Calculated properties

Task: estimate the GGA-PBE result for rutile GeO2 (P42/mnm) (-1.5% (001) biaxial strain).
Answer: E_strained − E_unstrained 4.977 meV/atom and mean in-plane stress σ_∥ (positive = tensile) -5.100 GPa

Q: What does BLYP give for GeHf2 (I4/mcm) (ε_biax = +2.4% in the (001) plane, all other strains zero)?
A: The E_strained − E_unstrained is 20.29 meV/atom and the mean in-plane stress σ_∥ (positive = tensile) is 6.340 GPa.

Q: What does r2SCAN, from the optical spectrum give for Ba2MgO6Re (Fm-3m)?
A: The ω_p,intra is 1.44 eV.

Q: What does PET-OMAD-S (machine-learned potential) give for CLi2N2 (I4/mmm) (+2% strain applied along the [001] axis)?
A: The E_strained − E_unstrained is 1.436 meV/atom and the axial stress under uniaxial loading (tensile positive) is 2.051 GPa.

Task: estimate the DFT-LDA result for rock-salt BaSe (Fm-3m).
Answer: calculated band gap 1.71 eV
In experiments on it, the band gap is 3.7 eV.

Q: What does r2SCAN+rVV10 give for Tl3POS3 (R3m)?
A: The D_calc is 6.65 g/cc and the cohesive energy of the solid is 3.58 eV atom⁻¹.

Q: What does PET-OMAD-S (machine-learned potential) give for B2 AlIr (Pm-3m) (remark: without LO-TO splitting)?
A: The highest optical phonon frequency at Γ is 286 cm^-1.

Q: What does PBE0 give for AlBPSb (P3m1) (at p = 3 GPa)?
A: The calculated band gap is 2.00 eV.

Task: estimate the GGA-PBE result for AsPt(11-20) (P63/mmc) (7.8 Å thick layer).
Answer: vacuum work function 4.33 eV

Q: What does r²SCAN give for Na2ZnHgAs2 (P-4m2)?
A: The D_calc is 5.791 g/cc, the avg. NN distance r_NN is 2.819 angstrom, the average distance from Zn to its 4 nearest neighbors is 2.716 angstrom and the average distance from Hg to its 4 nearest neighbors is 2.716 angstrom.

Task: estimate the GGA-PBEsol result for hexagonal B2Hf.
Answer: elastic tensor component C33 478.6 GPa, elastic tensor component C44 278.6 GPa, Poisson's ratio ν_H in the Hill approximation 0.136, longitudinal acoustic velocity (polycrystalline average) 7.305 km s⁻¹, v_t (polycrystal) 4.744 km s⁻¹ and θ_D^el 725.5 K
When B2Hf (P6/mmm) is measured, the Poisson's ratio is 0.12 (polycrystal) and the Debye temperature is 499 K (calorimetric, low temperature, acoustic modes only convention, low-temperature heat capacity).

Q: What does vdW-DF give for Au3Pb (Pm-3m)?
A: The wavenumber of the lowest-lying optical phonon at the Brillouin zone centre (negative if imaginary) is 47.27 cm^-1.

Q: What does r²SCAN give for AgO3Tc (Pm-3m)?
A: The net spin moment is 0.00 μ_B/atom.

Q: What does GGA-PBEsol give for BrCl2Cs3 (P-3m1)?
A: The compression modulus is 17 GPa.

Q: What does PBEsol+D3(BJ) give for GaAlN2 (R3m)?
A: The wavenumber of the lowest-lying optical phonon at the Brillouin zone centre (negative if imaginary) is 173.4 cm^-1.

Q: What does r2SCAN+D4 give for BO3Sb (P21)?
A: The D_calc is 4.31 g/cc and the formation energy ΔE_cp relative to the most competing phases is 57 meV/atom.

Task: estimate the PET-MAD-S 1.6 (machine-learned potential) result for MoRu (P-6m2) (+1.6% biaxial strain in the (0001) plane, other dimensions held).
Answer: wavenumber of the lowest-lying optical phonon at the Brillouin zone centre (negative if imaginary) 116.8 cm^-1

Task: estimate the GGA-PBEsol result for Ni3Sb (P63/mmc) (+1% biaxial strain in the (0001) plane).
Answer: lattice strain Δd/d_0 of the (0001) planes -0.959 %

Q: What does PBE0 give for AsCsF6 (P3m1)?
A: The mean atomic volume is 21.7 Å^3/atom.

Task: estimate the r2SCAN+U result for CrNa2O3 (C2/c).
Answer: D_calc 3.17 g/cc

Task: estimate the r²SCAN result for AlCu5 (Pmmn).
Answer: formation energy -0.14 eV atom⁻¹

Q: What does r2SCAN+D4 give for tetragonal CuI?
A: The E_exf is 14.1 meV Å⁻².

Q: What does r2SCAN+rVV10 give for GeOYb3(120) (Pnma)?
A: The vacuum work function is 2.93 eV.

Q: What does GGA-PBEsol give for AsSr (P-62m)?
A: The formation energy is -1.08 eV atom⁻¹.

Task: estimate the GGA-PBE result for RhTe (P63/mmc).
Answer: D_calc 9.41 g/cc, formation energy ΔE_cp relative to the most competing phases 27 meV/atom, cohesive energy of the solid 4.37 eV atom⁻¹ and density of states at the Fermi level 0.62 per eV per atom

Task: estimate the GGA-PBE result for Bi2Cs2Zr (Ibam).
Answer: mean atomic volume 51.0 Å^3/atom

Q: What does VASP (PBEsol with hybrid band edges) give for 850 °C-grown Si with 10^20/cm³ Ga doping?
A: The log10 of the hole concentration in cm⁻³ is 20.00 and the base-10 logarithm of the compensating charge per cubic centimeter is 16.92.

Q: What does SevenNet-l3i5 (machine-learned potential) give for ordered Hf0.75Zr0.25N (Pm-3m)?
A: The wavenumber of the lowest-lying optical phonon at the Brillouin zone centre (negative if imaginary) is 117.3 cm^-1.

Task: estimate the PET-MAD-S 1.6 (machine-learned potential) result for D022 NbAl3 (I4/mmm) (+2% uniaxial strain along [110]) (remark: without LO-TO splitting).
Answer: highest optical phonon frequency at Γ 351 cm^-1

Q: What does r²SCAN give for Be3ZnPo4 (R3m)?
A: The static k value is 10.9.

Task: estimate the PBEsol interface line-up with HSE06 oxide band edges result for the TiN/HfO2 (2.35 nm)/SiO2 (0.4 nm) stack with 1 Sc and 2 Zr in the cap plane, 3 vacancies in the oxygen plane, 4 vacancies in the contact plane and 1 C in the second plane.
Answer: effective work function 4.74 eV

Q: What does r²SCAN give for BNO4 (I-4) (remark: doubtful)?
A: The directionally averaged hole effective mass (harmonic mean) is 2.673 m0.